Computed values

| crystal | space group | system | experimental value | method | theoretical band gap [eV] |
|---|---|---|---|---|---|
| NbFeAgLiO5 | No. 36 | - | - | r²SCAN | 1.5 |
| chalcopyrite GaAgTe2 | - | - | band gap = 1.32 eV (chalcopyrite, 298 K, direct) | r2SCAN+rVV10 | 0.8 |
| Na2Sn2Br3Cl3 | R3 | - | - | DD-r2SCANH with spin-orbit coupling | 4.6 |
| U2PaRb3As6 | No. 12 | - | - | HSE06 | 1.1 |
| α-N | No. 205 | +2.25% [001]/[110] shear strain | N2 (Pa-3): optical gap = 8.5 eV (film, 6 K, VUV absorption) | DD-r2SCANH | 14.5 |
| Cd4Mg2S3Se3 | No. 8 | constrained to the Mg2Pb4S3Se3 lattice | - | GW (G0W0 from r2SCAN) | 1.5 |
| MoNa3O4 | No. 31 | - | - | r2SCAN+U | 1.4 |
| Ir2B3 | No. 194 | (10-10) surface, d_slab = 5.4 Å | - | HSE06 | 0.0 |
| GaSeF | Pnnm | - | - | HSE06 | 3.7 |
| Ce2Rb5F12 | No. 12 | - | - | HSE06 | 0.2 |
| Cs2RbIrCl6 | Fm-3m | - | - | HSE06 | 3.6 |
| GaPd2Mg3 | No. 227 | - | - | r²SCAN | 0.0 |
| TiIr2Sn | I4/mmm | - | - | HSE06 | 0.0 |
| PN4H8Cl | Pbcn | - | - | r2SCAN+rVV10 | 5.4 |
| KLiAl2I8 | P-3 | - | - | r2SCAN+rVV10 | 4.0 |
| Zn3P2S8 | No. 164 | - | Zn3P2S8 (cubic): band gap = 3.3 eV | HSE06 | 3.0 |
| MoSi2-type Al2Os | - | - | - | BLYP | 0.2 |
| Cr4MnAgS8 | No. 216 | - | - | HSE06 | 0.0 |
| luzonite-type Ga3InP4 | - | - | - | HSE06 | 2.0 |
| CaMgP2Te3Se3 | P1 | - | - | LDA | 1.4 |
| AgCu3Nb6 | No. 38 | (010)-plane biaxial strain: -1.5% | - | HSE06 | 0.0 |
| Pt2SeS | No. 115 | - | - | HSE06 | 1.4 |
| Ni3Pd | No. 166 | (11-20) surface, d_slab = 3.9 Å | - | PBEsol | 0.0 |
| Co3YSi | No. 107 | - | - | r²SCAN | 0.0 |